Simulation summary

crystal & symmetry & system & theory & result & experiment \\
\hline
GaP & - & - & DFT (LDA) & m$_{h}$* (harmonic average over directions) 0.201 m_e & hole mass 0.5 m_e (298 K) \\
NiAs-type CuSn & #194 & -1% uniaxial strain along [0001] & DFT (PBEsol) & cell volume per atom 18.2 Å^3/atom & unstrained CuSn (P63/mmc): volume 19.33 Å³/atom (diffraction) \\
Hg$_{2}$Y & #191 & - & PET-MAD-S 1.6 (machine-learned potential) & cell volume per atom 23.9 Å^3/atom & volume 23.23 Å³/atom (diffraction) \\
KO3Cl phase II & R3m & - & DFT (PBEsol) & lowest ω$_{opt}$(Γ) (< 0 if imaginary) 97.02 cm^-1 & - \\
Cs7Au5O2 & Immm & - & DFT (PBE) & magnetization M 0.00 μB per atom & - \\
pilsenite (Bi$_{4}$Te$_{3}$) & - & - & vdW-DF-cx & density 8.57 g/cm³; density of states at the Fermi level 0.02 per eV per atom & density 8.45 g/cm³ (pilsenite) \\
Li$_{3}$ClF$_{6}$ & #65 & - & hybrid DFT (HSE06) & calculated band gap E$_{g}$ 3.68 eV & - \\
CdTe & - & +1% biaxial strain in the (001) plane, other dimensions held & DFT (PBE) & effective mass of electrons 0.05 m_e & unstrained CdTe (F-43m): electron mass 0.095 m_e \\
TbCuSb2 & P4/nmm & (001) surface & learned potential, on a structure that it relaxed and DFT didn't & H adsorption energy from a machine-learned potential (structure relaxed with the same potential) 0.13 eV; adsorption energy E$_{ads}$ of CH$_{3}$ (structure optimized and energy computed with a machine-learning interatomic potential) 0.47 eV; ΔE_H* − ΔE_CH$_{3}$* (ML potential, structure optimized with the same potential) -0.34 eV & - \\
FeCuRbF$_{7}$ & #5 & - & r²SCAN+U & maximum on-site magnetic moment 3.96 Bohr magnetons; saturation magnetisation μ_0M_s 0.00 T; energetic preference for ferromagnetism over the lowest-lying alternative ordering -1 meV per magnetic atom & - \\
ThAsSe & #129 & wavelength: 555, thickness: 200 & PBEsol, from the optical spectrum & Drude plasma frequency 5.08 eV & - \\
RuP & #62 & - & DFT (r2SCAN) & formation energy per atom -0.63 eV/atom & - \\
MnSbF$_{8}$ & #12 & - & r²SCAN+U+rVV10 & density 4.42 g/cm³ & - \\
Pd$_{9}$Te$_{8}$ & #225 & - & DFT (PBE) & magnetization M 0.00 μB per atom & - \\
TiHf$_{2}$TlS$_{6}$ & #189 & - & DFT (r2SCAN) & cell volume per atom 24.3 Å^3/atom & - \\
AlNaBr$_{4}$ & #88 & element: Na & a learned potential, harmonic, on a structure that the potential relaxed and DFT didn't & wavenumber of the lowest-lying q = 0 optical phonon computed with an ML potential (negative for an unstable mode) 32 cm^-1; ω$_{max}$(Γ) (MLIP, no LO-TO splitting) 404 cm^-1; lowest phonon frequency at cell-doubling wavevectors from a machine-learning potential (negative if imaginary) 10 cm^-1; phonon ω$_{max}$ (MLIP) 438 cm^-1 & - \\
breithauptite (NiSb) & P63/mmc & +3% uniaxial strain along [0001] & DFT (r2SCAN) & DOS near E$_{F}$ (about ±0.2 eV) 0.427 states/eV per atom; mean Fermi speed 6.931 10⁵ m/s; Drude plasma energy ħω_p averaged over directions 6.500 eV; intraband plasma frequency ω$_{p}$ (E ∥ ab) 6.593 eV; ω$_{p}$ ∥ c 6.310 eV; ⟨ρλ⟩ (orientational average) 10.01 10⁻¹⁶ Ω m² & - \\
MgNiS2 & R-3m & - & r²SCAN+rVV10 & density 3.86 g/cm³; atomization energy per atom 4.24 eV/atom & - \\
RuNb$_{2}$B$_{2}$ & #128 & - & DFT (PBE) & density 8.58 g/cm³; E$_{hull}$ (compound itself excluded from the hull) 32 meV per atom; atomization energy per atom 7.29 eV/atom; density of states at the Fermi level 0.60 per eV per atom & - \\
CsLaO2 & P63/mmc & - & DFT (r2SCAN) & cell volume per atom 21.1 Å^3/atom & - \\
FeAgS$_{2}$ & #122 & - & r²SCAN+rVV10 & magnetization M 0.00 μB per atom & - \\
PbCa$_{2}$N$_{2}$ & #139 & - & DFT (PBEsol) & Voigt–Reuss–Hill shear modulus 61.09 GPa; Young's modulus E in the Hill approximation 147.1 GPa; elastic stiffness constant C$_{11}$ 158.6 GPa; elastic stiffness constant C$_{12}$ 44.54 GPa; elastic stiffness constant C$_{13}$ 39.76 GPa; elastic stiffness constant C$_{33}$ 181.1 GPa & - \\
PdNa$_{2}$C$_{2}$ & #164 & - & hybrid DFT (HSE06) & K$_{HSE06}$ 46 GPa; shear modulus (HSE06) 21 GPa; HSE06 Young's modulus 55 GPa & - \\
cubic CeO$_{2}$ & - & - & DFT (PBEsol) & lattice parameter a 5.398 Å; density 7.269 g/cm³; nearest-neighbor distance averaged over all atoms 2.337 Å; smallest first-neighbour distance of oxygen 2.337 Å; longest center-to-vertex distance in the O coordination polyhedron 2.337 Å & a = 5.411 Å (fluorite, powder, after six TPR/OSC redox cycles, XRD), density 7.28 g/cm³ (cubic, theoretical density) \\
Ta & #229 & - & optB88-vdW & cell volume per atom 18.2 Å^3/atom & volume 18.01 Å³/atom (diffraction) \\
Ga$_{3}$Pt$_{5}$ & #55 & - & DFT (PBE) & bulk modulus 183 GPa & - \\
tetragonal WSi2 & I4/mmm & - & DFT (PBEsol) & resistivity of a square wire of width 8 nm at 300 K 20.8 μΩ cm & - \\
TcP$_{3}$ & #62 & - & hybrid DFT (HSE06) & calculated minimum direct band gap 0.94 eV & - \\
Cs$_{2}$O$_{2}$ & #71 & - & r²SCAN+rVV10 & magnetization M 0.00 μB per atom & - \\
In$_{2}$SbP & #115 & - & DFT (PBEsol) & density 5.326 g/cm³; nearest-neighbor distance averaged over all atoms 2.643 Å; average distance between P and its 4 nearest neighbours 2.597 Å; average distance between Sb and its 4 nearest neighbours 2.779 Å & - \\
PdLi$_{2}$F$_{6}$ & #162 & - & DFT (r2SCAN) & surface energy weighted by Wulff facet area fractions 0.40 J m⁻²; percentage area of the main crystallographic form in the equilibrium habit 47 %; flatness of the crystal's equilibrium form 1; elongation of the Wulff shape 1.14; degree of sphericity of the equilibrium crystal habit 0.93; nanoparticle formation energy (size 5 nm) -2.244 eV/atom & - \\
vacancy-ordered double perovskite Cs2PtBr6 & Fm-3m & - & DFT (r2SCAN) & calculated band gap E$_{g}$ 1.58 eV & optical gap 1.88 eV (powder) \\